First-principles data

## BaZnGe [P63/mmc], +2.4% biaxial strain in the (0001) plane
HSEsol results
lowest zone-center optical phonon frequency (negative if imaginary): 66.66 cm-1

## PtCu [P4/nmm]
DFT (r2SCAN) results
theoretical density: 15.97 g/cm^3
mean NN distance: 2.550 Å
a-axis length: 2.758 Å
c: 7.070 Å
average Pt-site bond length (12 nearest neighbors): 2.733 Å
measured: PtCu (hongshiite, R-3m): density 15.63 g/cm³

## PdCuZn2 [Fm-3m]
DFT (r2SCAN) results
CIELAB lightness: 93
CIELAB a*: 0.00
b* value: 33
CIELAB chroma: 33

## LaRuSiH [P4/nmm]
DFT (r2SCAN) results
E_f: -0.86 eV atom⁻¹

## BiSb3SeTe5, 2D sheet, uniaxially strained in-plane by +4%, normal to a shortest lattice vector
DFT (r2SCAN) results
electron band mass: 0.13 m_e

## CaSc2O4 [Fd-3m], V_Sc
r²SCAN with HSE06 band edges results
ZPL (e⁻ capture at q = -2): 3.67 eV
Franck–Condon relaxation energy on electron trapping by the -2 charge state: 1.13 eV
⟨ħω⟩ (e⁻ capture, initial q = -2): 55 meV
lower bound on the HR factor for electron capture at charge -2: 20.5
classical barrier height Eb for radiationless electron capture at defect charge -2: 1.43 eV
emission peak energy for radiative electron capture in charge state -2: 2.54 eV

## ζ′-Au5Sn, +0.75% [0001] uniaxial strain
CHGNet 0.3.0 (machine-learned potential) results
V/N: 19.1 Å3/atom
measured: unstrained Au5Sn (R32): volume 17.88 Å³/atom (diffraction)

## Hf2FeAl3 [R-3m]
DFT (r2SCAN) results
rigidity modulus: 99.5 GPa
modulus of elasticity in tension: 238 GPa
transverse contraction ratio: 0.20
theoretical density: 8.30 g/cm^3
bulk modulus −V(∂P/∂V): 132 GPa
Ranganathan–Ostoja-Starzewski anisotropy index: 0.00